Simulation summary

- TiCs$_2$TeSe$_2$ (Cmcm): r2SCAN+rVV10 shifted to the HSE06 gap refractive index n (λ → ∞) 2.46, high-frequency relative permittivity 6.04, real part of the complex refractive index at 589 nm 2.52, long-wavelength birefringence 0.393, birefringence at a wavelength of 589 nm 0.703, direct absorption edge (α = 1 μm⁻¹) 1.71 eV
- H$_3$O$_4$SCl (Pnma): r2SCAN+rVV10 shifted to the HSE06 gap refractive index n (λ → ∞) 1.60, high-frequency relative permittivity 2.56, real part of the complex refractive index at 589 nm 1.61, long-wavelength birefringence 0.047, birefringence at a wavelength of 589 nm 0.053, Abbe no. 59
- Magnéli phase Ti$_5$O$_9$: r2SCAN+U shifted to the HSE06 gap refractive index n (λ → ∞) 2.68, high-frequency relative permittivity 7.18, real part of the complex refractive index at 589 nm 1.78, long-wavelength birefringence 0.552, birefringence at a wavelength of 589 nm 1.390, direct absorption edge (α = 1 μm⁻¹) 1.35 eV
- CaCd$_3$C$_4$O$_{12}$ (R32): r2SCAN shifted to the HSE06 gap refractive index n (λ → ∞) 1.69, high-frequency relative permittivity 2.87, real part of the complex refractive index at 589 nm 1.71, long-wavelength birefringence 0.177, birefringence at a wavelength of 589 nm 0.187, Abbe no. 55
- C5H6N2O4 (C2/c): r2SCAN+rVV10 shifted to the HSE06 gap refractive index n (λ → ∞) 1.71, high-frequency relative permittivity 2.92, real part of the complex refractive index at 589 nm 1.74, long-wavelength birefringence 0.167, birefringence at a wavelength of 589 nm 0.183, Abbe no. 31
- LiMoO$_6$P (Pbcn): r2SCAN shifted to the HSE06 gap refractive index n (λ → ∞) 1.83, high-frequency relative permittivity 3.36, real part of the complex refractive index at 589 nm 1.88, long-wavelength birefringence 0.126, birefringence at a wavelength of 589 nm 0.133, Abbe no. 25
- sodium strontium thorium bromide (Na$_2$SrThBr$_8$) (P2/m): r2SCAN+rVV10 shifted to the HSE06 gap refractive index n (λ → ∞) 1.77, high-frequency relative permittivity 3.13, real part of the complex refractive index at 589 nm 1.80, long-wavelength birefringence 0.034, birefringence at a wavelength of 589 nm 0.038, Abbe no. 30
- potassium copper mercury bromide (K$_2$Cu$_2$HgBr$_6$) (C2/m): r2SCAN+rVV10 shifted to the HSE06 gap refractive index n (λ → ∞) 2.16, high-frequency relative permittivity 4.67, real part of the complex refractive index at 589 nm 2.46, long-wavelength birefringence 0.165, birefringence at a wavelength of 589 nm 0.184, direct absorption edge (α = 1 μm⁻¹) 1.51 eV
- yttrium zinc titanium oxide (Y$_2$ZnTiO$_6$) (R3): r2SCAN shifted to the HSE06 gap refractive index n (λ → ∞) 2.05, high-frequency relative permittivity 4.21, real part of the complex refractive index at 589 nm 2.10, long-wavelength birefringence 0.063, birefringence at a wavelength of 589 nm 0.067, Abbe no. 34
- ReO3-type scandium(III) fluoride: r2SCAN shifted to the HSE06 gap refractive index n (λ → ∞) 1.42, high-frequency relative permittivity 2.01, real part of the complex refractive index at 589 nm 1.43, Abbe no. 75, direct absorption edge (α = 1 μm⁻¹) 9.31 eV, computed absorption onset relative to the band gap 0.51 eV [measured: refractive index = 1.4 (single crystal, refractometry at 589 nm)]
- francium thallium bromide (FrTl$_4$Br$_5$) (Immm): r2SCAN+rVV10 shifted to the HSE06 gap refractive index n (λ → ∞) 2.06, high-frequency relative permittivity 4.25, real part of the complex refractive index at 589 nm 2.16, long-wavelength birefringence 0.028, birefringence at a wavelength of 589 nm 0.030, Abbe no. 14
- barium magnesium nitride (BaMg$_2$N$_2$) (P$\bar{3}$m1): r2SCAN shifted to the HSE06 gap refractive index n (λ → ∞) 2.38, high-frequency relative permittivity 5.67, real part of the complex refractive index at 589 nm 2.67, long-wavelength birefringence 0.108, birefringence at a wavelength of 589 nm 0.173, direct absorption edge (α = 1 μm⁻¹) 2.30 eV
- CdGa4P4S (R3m): r2SCAN shifted to the HSE06 gap refractive index n (λ → ∞) 2.86, high-frequency relative permittivity 8.16, real part of the complex refractive index at 589 nm 3.13, long-wavelength birefringence 0.009, birefringence at a wavelength of 589 nm 0.005, direct absorption edge (α = 1 μm⁻¹) 2.51 eV
- sodium sulfocyanate (Pnma): r2SCAN shifted to the HSE06 gap refractive index n (λ → ∞) 1.77, high-frequency relative permittivity 3.12, real part of the complex refractive index at 589 nm 1.81, long-wavelength birefringence 0.431, birefringence at a wavelength of 589 nm 0.476, Abbe no. 26
- Na2Li8U11W2O44 (P-1): r2SCAN shifted to the HSE06 gap refractive index n (λ → ∞) 2.05, high-frequency relative permittivity 4.19, real part of the complex refractive index at 589 nm 2.11, long-wavelength birefringence 0.058, birefringence at a wavelength of 589 nm 0.053, Abbe no. 22
- barium bismuth aluminum selenide (BaBiAlSe$_4$) (P2$_1$/m): r2SCAN shifted to the HSE06 gap with spin–orbit coupling refractive index n (λ → ∞) 2.89, high-frequency relative permittivity 8.37, real part of the complex refractive index at 589 nm 3.60, long-wavelength birefringence 0.168, birefringence at a wavelength of 589 nm 0.667, direct absorption edge (α = 1 μm⁻¹) 1.78 eV